| crystal | symmetry | system | theory | remark | result | observed |
|---|---|---|---|---|---|---|
| F6IrSn | R-3 | keeping the PbIrF6 lattice | r²SCAN | - | calculated band gap 0.00 eV | - |
| Ni5Zn2As | I4/mmm | - | r²SCAN | - | ω_p 4.10 eV; RMS Fermi velocity 3.54 ×10⁵ m/s; resistivity–mean free path product (ρλ) 11.4 ×10⁻¹⁶ Ω m²; minimum plasma energy ħω_p 3.95 eV; Drude plasma energy (maximum over directions) 4.38 eV; product of resistivity and electron mean free path along the most favourable axis 10.7 ×10⁻¹⁶ Ω m² | - |
| Br2ClCr | P1 | - | PBEsol+SOC | - | total magnetic moment per atom 0.75 Bohr magnetons per atom | - |
| F4HNP2 | P2_1/c | - | r2SCAN+rVV10 | - | E_form -1.77 eV per atom | - |
| Ca5Y | P4/mmm | - | r²SCAN | - | Ca 3d partial density of states at the Fermi level per eV per Ca atom 0.72; Y 4d partial density of states at the Fermi level per eV per Y atom 1.21 | - |
| BNi2Pd | Cmcm | - | r²SCAN | - | C44 64.5 GPa; C55 131 GPa; C66 113 GPa | - |
| Ba3Mg4Si4 | Immm | - | r²SCAN | - | density of states at the Fermi energy 0.067 per eV per atom | - |
| BaCaAu2 | P63/mmc | - | r²SCAN | - | volume-normalized absorption cross section of a small nanosphere in water (400–700 nm) 34 μm²/μm³; volume-normalized absorption cross section of a small nanosphere in water (700–1350 nm) 6.5 μm²/μm³ | - |
| wurtz-stannite AgCd2GaS4 | - | - | r2SCAN+rVV10 | - | E_form -0.70 eV per atom | - |
| AuCl5S | P2_1/c | - | r2SCAN+rVV10 | - | S–Cl nearest-neighbor distance 2.01 Å; Au–Cl nearest-neighbor distance 2.28 Å | - |
| Br6CsSb | C2/m | - | r2SCAN+rVV10 | elastically unstable | ρ_calc 4.10 g/cm^3 | - |
| LiZnN | F-43m | - | r2SCAN0 | - | calculated smallest direct gap 2.93 eV | band gap = 1.91 eV (at an unstated temperature) |
| Ir3Ti5 | P4/mmm | - | HSE06 | - | frequency of the lowest Γ-point optical mode (negative values denote imaginary frequencies) 77.12 cm-1 | - |
| orthorhombic perovskite CoF3Na | - | - | r2SCAN+U | - | largest sphere-integrated spin magnetic moment 2.64 μB; average spin splitting within 1 eV below the valence band maximum 0.004 eV; mean spin-splitting energy over the first 1 eV of the unoccupied bands 0.002 eV; energy difference E_non-AM − E_AM between the most stable non-altermagnetic and altermagnetic orders 6.1 meV per magnetic atom | ordered moment = 3.4 μB (for Co, 4.2 K) |
| AcK2LaS4 | P2/m | - | r2SCAN+rVV10 | - | mean atoms-in-molecules (AIM) basin volume for K 21.6 Å³; mean atoms-in-molecules (AIM) basin volume for La 21.7 Å³; mean atoms-in-molecules (AIM) basin volume for Ac 24.9 Å³; mean atoms-in-molecules (AIM) basin volume for S 36.9 Å³ | - |
| AlFeIrZr | F-43m | - | r²SCAN | - | C11 357 GPa; C12 131 GPa; C44 120 GPa | - |